DFT results

Within HSEsol, lithium lutetium oxide (Li3LuO3) (space group P21/m) is found to have a total magnetic moment per atom of 0.0 μB per atom. K2NbO3(OH) (space group Cc) was studied in DFT (r2SCAN), where its formation energy per atom equals -2.3 eV/atom. the Ba-Hg-Tl compound BaHg2Tl2 (space group I4/mmm) was studied in DFT (r2SCAN), where its maximum zone-center phonon frequency without the nonanalytic correction equals 108 1/cm, its frequency of the lowest-lying optical mode equals 18 1/cm and its frequency of Ba vibrating in phase with its periodic images equals 54 1/cm. Within PET-OMAD-S (machine-learned potential), half-Heusler ZnLiAs is found to have a Poisson's ratio (Voigt–Reuss–Hill average) of 0.210, a polycrystalline longitudinal sound velocity of 4.843 km s⁻¹, a shear sound speed (polycrystalline) of 2.935 km s⁻¹ and an elastic Debye temperature θD of 376.1 K. Within DFT (PBE), Nd3CoNi2Ga3 (space group P-62m) is found to have a bulk modulus B0 of 82 GPa. indium chromium oxide (InCrO3) (space group R3c) (start: HSE06) was studied in spin-polarised G0W0@HSE06, where its E(lowest unoccupied d) − E_CBM (G₀W₀/HSE06) equals 0.94 eV. B2AsP (space group Pna21) was studied in DFT (r2SCAN), where its formation energy per atom equals -0.3 eV/atom. Within GW (G0W0@PBEsol), cubic TiSrO3 (space group Pm-3m) is found to have a calculated electronic band gap of 3.5 eV. Measurements on it find a band gap of 3.2 eV (powder, photoelectrochemical photocurrent spectrum). Within DFT (PBEsol), MnFePtNi9 (space group P3m1) (-2.4% biaxial strain in the (0001) plane) is found to have a total magnetic moment per atom of 1.0 μB per atom. Within r2SCAN+D4, GaIBr2 (space group C2/m) is found to have a cell volume per atom of 38 Å³ per atom. titanium niobium nitride (TiNbN2) (space group P-6m2) (at the lattice parameters of TiMoN2) was studied in DFT (PBEsol), where its electronic density of states near the Fermi level (within about 0.2 eV) equals 0.571 states/eV per atom, its average vF equals 2.614 10⁵ m/s, its orientationally averaged unscreened plasma frequency equals 3.640 eV, its basal-plane Drude plasma energy ħω_p equals 3.955 eV, its intraband plasma energy for polarisation parallel to the c axis equals 2.911 eV and its ρ0λ averaged over transport directions equals 11.73 10⁻¹⁶ Ω m². As measured, Ti0.5Nb0.5N (alloy, Fm-3m) has a plasma energy of 8.57 eV (film, ellipsometry) and a plasma energy of 8.67 eV (film, ellipsometry). Within VASP (PBEsol with hybrid band edges), lithium-doped CuI containing 20 mol% CuBr, with a dopant concentration of 10^16.5 cm⁻³, grown at 200 °C and anion share 0.81 is found to have a base-10 logarithm of the hole concentration per cm³ of 18.44, an acceptor ionization energy of 0.167 eV and a log10 of the compensating charge density in cm⁻³ of 16.83. ordered Rb0.5Li0.5Cl (space group Cmcm) was studied in DFT (r2SCAN), where its crystallographic density Dx equals 2.53 g cm⁻³, its energy above the lowest-energy combination of other phases equals -9 meV atom⁻¹ and its cohesive energy per atom equals 3.39 eV/atom. ordered Mg0.5Zn0.5O (space group R3m) was studied in DFT (LDA), where its cell volume per atom equals 12 Å³ per atom. CoFeMo2N4 (space group P21/m) was studied in DFT (r2SCAN), where its highest magnetic moment on any atom equals 3.28 μ_B, its magnetisation μ0M equals 0.00 T and its magnitude of the spin polarization at the Fermi level equals 0.0 %. gallium aluminum arsenide (Ga2AlAs3) (space group I-4m2) was studied in DFT (PBEsol), where its reciprocal of the direction-averaged inverse hole effective mass equals 0.125 mₑ, its G_VRH equals 41.82 GPa, its modulus of elasticity (Hill average) equals 104.7 GPa, its Poisson's ratio (Voigt–Reuss–Hill average) equals 0.251 and its Vickers hardness HV from an empirical formula equals 6.315 GPa. A nanosheet of TaAsCl (space group R3m) (thickness of 3 layers) was studied in DFT (LDA), where its cleaving energy equals 0.2 J/m². Within DFT (r2SCAN), strontium iridium germanide (SrIrGe2) (space group Cmcm) is found to have a cell volume per atom of 21 Å³ per atom. Within a learned potential, quasi-harmonic to first order, on a structure that the potential relaxed and DFT didn't, BeB2C2 (space group Pbcm) is found to have a mean linear thermal expansivity at room temperature calculated with a machine-learned force field (MLFF) of 4.0 ×10⁻⁶ K⁻¹, an average linear CTE (300–1000 K, MLIP) of 6.4 ×10⁻⁶ K⁻¹, a MLIP-predicted mode-averaged Gruneisen parameter at room temperature of 0.75, a thermal pressure coefficient αK_T at room temperature (MLIP) of 1.78 MPa/K, an axial thermal expansivity along a at room temperature using a machine-learned force field of 1.1 ×10⁻⁶ K⁻¹ and a linear thermal expansivity parallel to b at room temperature (machine-learned force field) of 10.1 ×10⁻⁶ K⁻¹. ordered Sc0.5Al0.5N (space group R-3m) (-1.6% biaxial strain parallel to (0001)) was studied in DFT (PBEsol), where its average electron effective mass equals 0.34 mₑ. Within DFT (PBEsol), hafnium niobium silicide (HfNbSi) (space group P3m1) is found to have a minimum optical phonon frequency ω_min at the Γ point (imaginary modes negative) of 142.9 1/cm, a phonon-limited in-plane resistivity ρab at room temperature of 24.26 μΩ·cm, a ρph(300 K) along c of 45.31 μΩ·cm, an electron-phonon mass enhancement parameter λ of 0.473 and an electronic mean free path at room temperature of 4.485 nm. Within DFT (r2SCAN), the ordered GaP0.5As0.5 (11-20) surface (space group R3m) (d_slab = 5.8 Å) is found to have a calculated minimum vertical band gap of 0.721 eV. Experiment gives GaP0.5As0.5 (alloy, F-43m) a smallest direct gap of 2.04 eV (polycrystal, 1e+17 carriers per cm³, 300 K, electroreflectance). Tl2SrO2 (space group R-3m) was studied in optB86b-vdW, where its crystallographic density Dx equals 8.43 g cm⁻³. fluorite CaF2 ([001] axis strained uniaxially by +1.5%) was studied in DFT (PBEsol), where its minimum optical phonon frequency ω_min at the Γ point (imaginary modes negative) equals 248.1 1/cm, its directionally averaged lattice thermal conductivity κL at room temperature equals 8.694 W m-1 K-1, its lattice thermal conductivity perpendicular to the c axis at room temperature equals 8.622 W m-1 K-1, its c-axis lattice thermal conductivity at room temperature equals 8.838 W m-1 K-1 and its average lattice thermal conductivity of the isotopically pure crystal at room temperature equals 8.733 W m-1 K-1. Experimentally, unstrained CaF2 (Fm-3m) has a thermal conductivity of 10 W/(m K) (295 K) and a thermal conductivity of 10.1 W/(m K) (300 K). Experimentally, unstrained CaF2 (fluorite, Fm-3m) has a thermal conductivity of 9.71 W/(m K). antifluorite Rb2S (space group Fm-3m) (+0.8% biaxial strain in the (001) plane) was studied in DFT (PBEsol) (remark: doubtful), where its reciprocal of the direction-averaged inverse hole effective mass equals 2.505 mₑ. Within DFT (PBEsol), yttrium sulfide (YS) (space group Fm-3m) (at the lattice parameters of YSe) is found to have an electronic density of states near the Fermi level (within about 0.2 eV) of 0.517 states/eV per atom, an average vF of 7.819 10⁵ m/s, a G_VRH of 32.34 GPa, a modulus of elasticity (Hill average) of 81.73 GPa, an elastic constant C11 of 138.7 GPa and an elastic constant C12 of 17.07 GPa. Experimentally, unstrained YS (Fm-3m) has a Young's modulus of 125.5 GPa (single crystal, isotropic average of ultrasonic single-crystal elastic constants), a C11 of 250 GPa and a C12 of 20 GPa. Experimentally, unstrained YS (NaCl type, Fm-3m) has a shear modulus of 48.88 GPa (polycrystal). Within PBEsol+DMFT at 600 K with a fixed double counting, paramagnetic, chromium platinum nitride (Cr3PtN) (space group P-4m2) (double counting: fixed, kelvin: 600) is found to have a charge gap of the paramagnetic DMFT solution of 0.0 eV, a maximum persistent local moment μ_loc (one Cartesian component, paramagnetic DMFT) of 2.4 μ_B and a largest equal-time local moment ⟨m_z²⟩^(1/2) from dynamical mean-field theory (DMFT) of 3.01 μ_B. tin selenide (SnSe) (space group R-3m) was studied in HSE06 with spin-orbit coupling, where its HSE06 band gap including spin–orbit coupling equals 0.05 eV, its E_inv (HSE06, negative for inverted bands) equals -0.05 eV and its topological energy gap from the HSE06 hybrid functional equals 0.05 eV. Within r2SCAN+rVV10, thallium gallium selenide (TlGaSe2) (space group I4/mcm) is found to have a cell volume per atom of 26 Å³ per atom. Measurements on it find a volume of 26.01 Å³/atom (diffraction). Within DFT (PBEsol), sodium thallium oxide (NaTlO2) (space group R-3m) is found to have a minimum optical phonon frequency ω_min at the Γ point (imaginary modes negative) of 132.3 1/cm, a directionally averaged lattice thermal conductivity κL at room temperature of 5.383 W m-1 K-1, a lattice thermal conductivity perpendicular to the c axis at room temperature of 6.288 W m-1 K-1, a c-axis lattice thermal conductivity at room temperature of 3.572 W m-1 K-1 and an average lattice thermal conductivity of the isotopically pure crystal at room temperature of 5.389 W m-1 K-1. anti-Th3P4-type Bi3La4 was studied in DFT (r2SCAN), where its total magnetic moment per atom equals 0.4 μB per atom. magnesium zinc aluminum silicide (Mg3ZnAl3Si2) (space group P-62m) was studied in DFT (r2SCAN), where its cell volume per atom equals 17 Å³ per atom.